Formula  Space group  Case  Method  Remark  Result  observed
CaRh6Se8  R-3  -  DFT-HSE06  -  calculated band gap Eg 0.0 eV  -
Ag2Ga2Te3Se  C2  electrons  r2SCAN+SOC  The undoped crystal's own electrons and holes change the coefficient by 10 μV/K or more up to 10¹⁸ per cm³ at 900 K, and the second set's often at heavier doping and lower temperature too. Those values hang on the gap, and on giving electrons and holes the same relaxation time. r2SCAN usually makes a gap too narrow. HSE06 gives these bands a gap of 1.11 eV  peak τ-scaled power factor σS²/τ at 300 K 1.1 ×10¹⁰ W/(m K² s); peak τ-scaled power factor σS²/τ at 600 K 4.5 ×10¹⁰ W/(m K² s); peak τ-scaled power factor σS²/τ at 900 K 13 ×10¹⁰ W/(m K² s)  -
fluorite-type manganese(II) fluoride  -  -  r2SCAN+U  -  antiferromagnetic transition temperature 4.7 K; mean-field ordering temperature 12 K; Curie-Weiss temperature θCW -41 K; bandwidth of the spin-wave dispersion 1.7 meV; maximum spin wave speed c_max 0.59 km/s  MnF2 (P42/mnm): Curie-Weiss temperature -97 K (fitted from 200 to 300 K, from the magnetic susceptibility); MnF2 (rutile, P42/mnm): Néel temperature 68 K
RbBrCl2  R-3m  -  DFT-PBEsol  -  bulk modulus K 14 GPa  -
amorphous Co74B21Cr5  -  -  DFT-r2SCAN  a learned potential made the glass  mass density (ρ) 8.209 g/cm³; mean coordination number ⟨r⟩ 12.31; avg. bond length 2.410 Å; energy of formation from the elements 0.045 eV atom⁻¹  -
sinoite (disilicon dinitride oxide)  -  at T = 300 K  DFT-r2SCAN  -  50% thermal conductivity accumulation frequency 121 1/cm; 90% thermal conductivity accumulation frequency 321 1/cm  -
ordered Mg0.25Hg0.5Zn0.25Se  I-4  temperature: 300  DFT-r2SCAN  -  lattice thermal conductivity along [001] at 300 K obtained by solving the BTE with r2SCAN force constants 0.80 W/mK  -
Cu2CdSnSe2S2  C2  F replacing S (F_{S}), in the growth environment that most promotes this defect  r2SCAN with HSE06 band edges  -  formation energy E_f of the defect with charge +1 for a Fermi level at the top of the valence band 0.56 eV; formation energy E_f of the defect with charge -1 for a Fermi level at the top of the valence band 2.05 eV  -
Sn(110)/Ge(100) Schottky contact  -  -  r2SCAN+rVV10 with HSE06 band edges  this method failed a lab check: a barrier's change between two metals on one substrate  n-type Schottky barrier height 0.72 eV; p-type Schottky barrier height -0.05 eV  -
Ba4OSe2S  Imma  -  DFT-HSE06  -  calculated smallest direct band-gap energy Eg,dir 2.59 eV; calculated fundamental gap including spin–orbit effects 2.52 eV  -
Cs2Tl2PtSn2Te9  Fmmm  -  r2SCAN+rVV10  -  calculated density 6.65 g/cm³; energy relative to the most stable decomposition products 44 meV/atom; cohesive energy (E_coh) 3.11 eV atom⁻¹  -
alpha-AgI3O8  -  Ag vacancy (V_{Ag}), 2a (0, 0, 0)  r2SCAN with HSE06 band edges  further charges may be stable  zero-phonon line energy E_ZPL for capture of an electron by the defect with charge 0 2.79 eV; E_rel (e⁻ capture at q = 0) 0.66 eV; ⟨ħω⟩ (e⁻ capture, initial q = 0) 48 meV; classical electron capture barrier for charge state 0 1.73 eV; emission maximum assuming radiative electron capture by a center of charge 0 2.13 eV; photoluminescence linewidth at 300 K for recombination of a conduction-band electron with the defect in charge state 0 0.49 eV  -
MoGaAl(010)  Cmcm  -  the study of adsorption in HSE06+D4 (starting from r2SCAN+rVV10's structures)  -  E_ads(H) from HSE06+D4 -0.39 eV  -
Cs2Mn3Te4  Ibam  -  DFT-HSE06  -  calculated smallest direct band-gap energy Eg,dir 2.89 eV; calculated fundamental gap including spin–orbit effects 2.69 eV  -
Ga7AlN5P3  Pm  C replacing N (C_{N}) (site 1 of 5), 1 of 10 replaced  DFT-r2SCAN  -  a-axis length 5.698 Å; lattice parameter b 3.349 Å; unit-cell edge length c 12.00 Å; average distance from the impurity site to the 4 nearest atoms 1.993 Å; atomic volume change ΔΩ/Ω0 0.046 %  -
KPuTiO6  P-31c  -  DFT-r2SCAN  -  E_hull 105 meV/atom; cohesive energy (E_coh) 5.49 eV atom⁻¹; calculated density 4.92 g/cm³; heat of formation with spin-orbit effects included -2.691 eV atom⁻¹  -
Ta2W2Ag  I4/mmm  using the Ta2W2Ru cell parameters  DFT-HSE06  -  lowest ω_opt(Γ) (< 0 if imaginary) 110.7 1/cm  -
Sr2AuAl  R3m  -  vdW-DF-cx  doubtful: it includes the strain energy of another functional's geometry  formation energy per atom -0.4 eV atom⁻¹  -
C13H18N2OS  Cc  -  r2SCAN+rVV10  -  ⟨q_Bader⟩(C) 0.21 e; ⟨q_Bader⟩(H) 0.06 e; ⟨q_Bader⟩(O) -1.16 e; ⟨q_Bader⟩(N) -1.28 e; ⟨q_Bader⟩(S) -0.12 e  -
FeRh2Zn  P4/mmm  -  DFT-r2SCAN  -  CIELAB lightness L* 81; redness (a*) -3; b* coordinate in CIELAB colour space -2; CIELAB chroma C* 4  -
TaMo3  Fm-3m  -  rev-vdW-DF2  -  lowest ω_opt(Γ) (< 0 if imaginary) 188.7 1/cm  -
P6/mmm AlB2(0001) on P63/mmc Tb(0001)  -  -  r2SCAN+rVV10  -  W_sep 4.25 J/m2; closest atomic contact across the interface 2.42 Å; CPD 2.68 eV  -
ordered CaCu2Sb0.5As1.5  P-4m2  -  DFT-r2SCAN  -  nearest-neighbour bond length d(Cu–As) 2.35 Å; nearest-neighbour bond length d(Cu–Sb) 2.59 Å; nearest-neighbour bond length d(Ca–As) 3.15 Å  -
half-Heusler HoNiSb  -  -  revPBE  -  formation energy per atom -0.9 eV atom⁻¹  -